DFT results

Q: What does r²SCAN with HSE06 band edges give for N on S's site in Cu2CdSnS4 in Pmn21 (site 4b at 0.26 0.15 0.36, in the growth that favours it most)?
A: The defect formation energy at the valence band maximum (q = 0) is 3.32 eV and the defect formation energy at the valence band maximum (q = -1) is 3.41 eV.

Task: estimate the HSE06+D3 result for SiNH6F in R3m (at 2 GPa).
Answer: calculated bandgap energy 6.6 eV

Q: What does HSE06 give for a Be substitutional on B in Sr3Ge2B6O16 in P-1, triclinic (lattice site 2i, frac. coords [0.27, 0.74, 0.3]) (remark: further charges may be stable)?
A: The transition level ε(0/-) measured from the VBM is 1.11 eV and the transition level ε(0/-) measured down from the CBM is 5.50 eV.

Task: estimate the r2SCAN result for SrPd4Si2 in P42/mnm, tetragonal.
Answer: electric field gradient (EFG) Vzz at strontium nuclei -3.34 ×10²¹ V/m², EFG asymmetry parameter η at the Sr site 0.60, Sr quadrupolar coupling constant CQ (absolute value) 24.6 MHz, maximum strontium nuclear quadrupole resonance (NQR) frequency 3.99 MHz, electric field gradient (EFG) Vzz at palladium nuclei -4.94 ×10²¹ V/m² and EFG asymmetry parameter η at the Pd site 0.23

In the lab, MgS (NaCl type, Fm-3m) shows a zone-centre LO phonon of 430 cm⁻¹.
Q: What does r2SCAN give for MgS in R3m, rhombohedral?
A: The frequency of the strongest IR mode is 339 cm⁻¹, the integrated intensity of the strongest infrared absorption band is 458 km/mol, the total integrated IR intensity is 764 km/mol and the highest polar LO phonon frequency is 435 cm⁻¹.

Q: What does r²SCAN with HSE06 band edges give for antisite Al on the Sc sublattice in ordered Sc0.25Al0.75N in Cm, monoclinic (remark: further charges may be stable; Its formation energy is below zero at every Fermi level, so either the crystal takes up this defect in bulk, or a competing phase that would limit it isn't listed)?
A: The PL FWHM (300 K, electron capture, initial charge +1) is 0.57 eV.

Task: estimate the r2SCAN result for FeIrSi in Pnma.
Answer: DOS at EF 0.57 per eV per atom

Q: What does HSE06 give for Sn substituting for Sb (site 5 of 5) in Ga5AlPSb5 in P1 (1 in 10)?
A: The calculated highest occupied to lowest unoccupied eigenvalue gap is 0.000 eV.

Experimentally, UO3 (P-3m1) has a band gap of 2.26 eV (film, UV-vis spectroscopy).
Task: estimate the DD-r²SCANH result for a neutral vacant U site in alpha-UO3 in P-3m1, trigonal (36 atoms/cell) (remark: doubtful).
Answer: calculated max. energy gap near EF 2.172 eV

Task: estimate the r2SCAN result for Ca2Cu3Al5 in Ibam, orthorhombic.
Answer: mean atoms-in-molecules (AIM) basin volume for Ca 14.0 Å^3, mean atoms-in-molecules (AIM) basin volume for Cu 25.7 Å^3 and mean atoms-in-molecules (AIM) basin volume for Al 15.6 Å^3

Task: estimate the r²SCAN+U result for MnGeF6 in P21/c.
Answer: elastic stiffness C44 13.3 GPa, elastic stiffness C55 15.4 GPa, elastic stiffness C66 59.8 GPa, elastic stiffness C15 -3.9 GPa, elastic stiffness C25 -4.0 GPa and elastic stiffness C35 13.0 GPa

Q: What does r2SCAN give for Ta3AlC in Pm-3m, cubic?
A: The formation energy per atom is -0.1 eV per atom.

Task: estimate the r2SCAN result for Zr2MnRh in Cmmm, orthorhombic.
Answer: atomic volume 17 A^3/atom

Task: estimate the r²SCAN+SOC result for ReO2F3 in P21/c, monoclinic.
Answer: valence-band spin-splitting energy 0.00 meV, spin-splitting parameter α of the valence band 0.00 eV Å, SOC-induced conduction-band spin splitting 0.00 meV and linear spin-splitting coefficient of the conduction band 0.00 eV Å

Experiment gives CsCdBr3 (P63/mmc) an optical gap of 4.1 eV (experimental value quoted from earlier work).
Task: estimate the GW (G0W0@r²SCAN) result for CsNiCl3-type CsCdBr3 (start: r²SCAN).
Answer: calculated bandgap energy 5.2 eV

Task: estimate the r²SCAN+rVV10 result for BiSnTe2 in Cmcm, orthorhombic.
Answer: real relative permittivity (n² − k²) at 633 nm -8.0 and Im(ε) at 633 nm 37